Computed values

When hexagonal SbTaBi2F2 in P-6m2, #187 is calculated with PBE+D3(BJ), the volume per atom is 20.3 Å³/atom.

We ran DFT-r2SCAN on orthorhombic Th4C2Cl5 in Immm, #71 and found that its volume per atom is 23.1 Å³/atom.

We ran DFT (LDA) on alpha-CsCl in Pm-3m, #221 (under 6 GPa) and found that its volume per atom is 26.5 Å³/atom. In experiments on CsCl (Pm-3m) at ambient pressure, the volume is 34.84 Å³/atom (diffraction).

We ran r2SCAN+U+rVV10 on orthorhombic LiGaO2 in Pnma, #62 (spin-unpolarized) and found that its volume per atom is 8.5 Å³/atom. Experimentally, LiGaO2 (Pna21) has a volume of 10.75 Å³/atom (diffraction).